First-principles data

V2CrMn4Ga (space group I4/mmm) | r2SCAN | heat of formation: -0.2 eV per atom
CaYCuSe3 (space group P21/m) | r2SCAN | E_g (r2SCAN, no SOC): 0.82 eV
Zr6Ge2B (space group P-62m) | r2SCAN | heat of formation: -0.7 eV per atom
Nb12Bi3Sb (space group Pmmm), recoil-free γ-ray resonance absorption by antimony-121 | r2SCAN | antimony isomer shift referenced to InSb: 3.29 mm/s | electric quadrupole interaction parameter eQV_zz for antimony: 0.65 mm/s | main component V_zz of the EFG tensor at Sb: -1.49 ×10²¹ V/m² | EFG asymmetry parameter η at the Sb site: 0.18
Rb2Li2RhO4 (space group C2/m) | PBEsol | maximum local spin moment: 0.584 μ_B
green phase BaYb2CuO5 | r2SCAN | mean atomic volume: 13 A^3/atom; vs measured: volume 13.28 Å³/atom (diffraction)
LiCuGeS3 (space group P21/m) | r2SCAN+rVV10 | heat of formation: -0.6 eV per atom
Mo2Ni6P3 (space group Pmmn), (101) surface, no spin | r2SCAN | surface formation energy: 1.9 J/m2
RbCeMgTe3 (space group Cmcm) | r2SCAN+rVV10 | conduction-band effective mass along a: 12 m₀ | electron mass parallel to the c-axis: 22 m₀
BaSc4Si5O17 (space group P21/m) | r2SCAN | m_e*: 5.30 m₀
Ba3Ag2PuO9 (space group P-3m1) | r2SCAN | DOS at the Fermi level: 0.14 per eV per atom
La3Y3Bi3Te2Se (space group Cm) | PBEsol | frequency of the lowest Γ-point optical mode (negative values denote imaginary frequencies): 47.92 cm-1